Computed values

Crystal, Symmetry, System, experimental value, Functional, Remark, Result
Li₄LuMgP₃, R3m, -, -, HSE06, -, "least vertical distance from the electrons' band to the next, near its edge, in HSE06, up to 5 eV 1.13 eV; limited density-of-states mass of the electrons in HSE06 1.69 mₑ"
film of TiO₂(101) (I4₁/amd) on cubic BP(110), -, -, -, r2SCAN+rVV10, -, work of separation 0.881 J/m²; shortest distance across 1.47 Å; interface dipole -0.412 eV
NiCu₂Zn₆, P-3m1, -, -, r²SCAN, -, states at the Fermi level 0.22 per eV per atom
monostrontium ruthenate, Imma, -, SrRuO3 (Pnma): volume = 12.08 Å³/atom (diffraction), GGA-PBEsol, -, volume 11.9 Å³ per atom
Cu₂InSe₂S, Cc, -, -, r²SCAN, -, volume 21.8 Å³ per atom
BaLaAgS₃, Cmcm, -, -, r2SCAN+rVV10, -, elastic constant (C44) 6.6 GPa; elastic constant (C55) 29.6 GPa; elastic constant (C66) 37.8 GPa
Pd4AuB, C2/c, -, -, r²SCAN, -, elastic constant (C46) 2.2 GPa
aluminium monotelluride, C2/m, -, -, r2SCAN+rVV10 shifted to the HSE06 gap, -, refractive index at 589 nm (perpendicular to the ab plane) 2.76; refractive index at 589 nm (along b) 2.92; refractive index at 589 nm (along a) 2.97
Y2IrNiB2N2, P-4m2, -, -, GGA-PBEsol, -, density of states within about 0.2 eV of the Fermi level 0.303 states/eV per atom; shear modulus (Hill average) 111.4 GPa; Young's modulus (Hill average) 284.4 GPa; elastic constant C11 309.6 GPa; elastic constant C12 161.7 GPa; elastic constant C13 139.7 GPa
Ti₄PAsBiSb, P2/m, -1.5% biaxial strain in the (001) plane, -, MACE-MPA-0 (machine-learned potential), -, lowest optical phonon at the zone centre (negative if imaginary) 62.39 cm⁻¹
NbSeCl₃, P2/c, Nb vacancy, -, HSE06, -, transition level above valence band (0/-1) 0.83 eV; transition level below conduction band (0/-1) 0.98 eV; transition level above valence band (-1/-2) 1.77 eV; transition level below conduction band (-1/-2) 0.04 eV
RaAc₂PdO₅, P4/mbm, -, -, r²SCAN, -, distance to the next valence band 0.00 eV
Mn₂SeTe, Pmmn, -, -, r²SCAN, not the ground state, reflectance at 589 nm 33.27 %; refractive index at 589 nm 3.708; extinction coefficient at 589 nm 0.250; refractive index at 193 nm 1.423; extinction coefficient at 193 nm 1.637
Na4LiPa3Se8, R-3m, -, -, r2SCAN+rVV10, -, states at the Fermi level per eV per atom of its element (Pa 6d) 0.60; states at the Fermi level per eV per atom of its element (Pa 5f) 1.41; states at the Fermi level per eV per atom of its element (Se 4p) 0.050
Au₆Al₂Ge, C2/m, -, -, r²SCAN, -, plasma frequency 5.97 eV; rms Fermi velocity 9.59 ×10⁵ m/s; resistivity times mean free path 13.9 ×10⁻¹⁶ Ω m²; lowest plasma frequency 4.61 eV; highest plasma frequency 6.74 eV; resistivity times mean free path along best axis 11.4 ×10⁻¹⁶ Ω m²
GdSeCl, Pmmn, -, -, r2SCAN+rVV10, -, mean Bader charge (Gd) 1.96 e; mean Bader charge (Se) -1.23 e; mean Bader charge (Cl) -0.73 e